Calculated properties

We ran rev-vdW-DF2 on Sr3Ir [Cmcm] and found that its cell volume per atom is 35 A^3/atom.
We ran r²SCAN on Zn2AuSrGe [I4mm, tetragonal] and found that its cell volume per atom is 20 A^3/atom.
We ran HSE on Al3ScBN5 [R3m, rhombohedral] and found that its cell volume per atom is 10 A^3/atom.
When C4H12I6O4Ta2 [P-1, triclinic] is calculated with vdW-DF2, the cell volume per atom is 19 A^3/atom.
When AuLuOSe [Cmme, orthorhombic] is calculated with MACE-MPA-0 (machine-learned potential), the cell volume per atom is 18 A^3/atom.
When BiHg3Li4 [I4/mmm, tetragonal] is calculated with r²SCAN, the cell volume per atom is 20 A^3/atom.
We ran r²SCAN on NbCsO3 [R3m, rhombohedral] and found that its cell volume per atom is 15 A^3/atom. Experimentally, NbCsO3 (P21/c) has a volume of 18.67 Å³/atom (diffraction).
When RhGd [Pm-3m, cubic] is calculated with r²SCAN, the cell volume per atom is 20 A^3/atom. As measured, it has a volume of 20.27 Å³/atom (diffraction).
When Ti5CoSe10 [P-1, triclinic] is calculated with r²SCAN, the cell volume per atom is 21 A^3/atom.
When Cu6InSn [P4/mmm] (1 + 1 superlattice) is calculated with HSE, the cell volume per atom is 14 A^3/atom.
We ran r²SCAN on In2LiAgSe4 [I-4, tetragonal] and found that its cell volume per atom is 27 A^3/atom.
We ran GGA-PBEsol on GaSc2F9 [P-3m1, trigonal] (-2.4% uniaxial strain along [0001]) and found that its cell volume per atom is 15 A^3/atom.
When SnCdAg2S4 [Pm, monoclinic] is calculated with r2SCAN+rVV10, the cell volume per atom is 24 A^3/atom.
We ran r²SCAN on IrSrGe2 [Cmcm, orthorhombic] and found that its cell volume per atom is 21 A^3/atom.
We ran r²SCAN on Sn6Fe6Hf [P6/mmm, hexagonal] and found that its cell volume per atom is 17 A^3/atom.
We ran r2SCAN+rVV10 on Nb2SnO6 [C2/c, monoclinic] and found that its cell volume per atom is 13 A^3/atom. Experiment gives Nb2SnO6 (C2/c) a volume of 12.87 Å³/atom (diffraction).
When Sc2SrTe4 [Cmcm, orthorhombic] is calculated with r2SCAN+rVV10, the cell volume per atom is 31 A^3/atom.
We ran r²SCAN on Y3BiO7 [Cmcm] and found that its cell volume per atom is 14 A^3/atom.
When YPtCu4 [F-43m] is calculated with r²SCAN, the cell volume per atom is 14 A^3/atom.
We ran r2SCANh on PtKRbC2 [P3m1, trigonal] and found that its cell volume per atom is 25 A^3/atom.
We ran r2SCAN+rVV10 on CoMn2S2O4 [Cm, monoclinic] (+0.8% uniaxial strain along [010]) and found that its cell volume per atom is 13 A^3/atom.
We ran r²SCAN on Lu3HfV4O12 [P21/m] and found that its cell volume per atom is 11 A^3/atom.
We ran r²SCAN on BiSnRa4 [I4mm, tetragonal] and found that its cell volume per atom is 50 A^3/atom.
We ran r²SCAN on Pt2CsFr3H4 [Amm2, orthorhombic] (+3% biaxial strain in the (100) plane) and found that its cell volume per atom is 29 A^3/atom.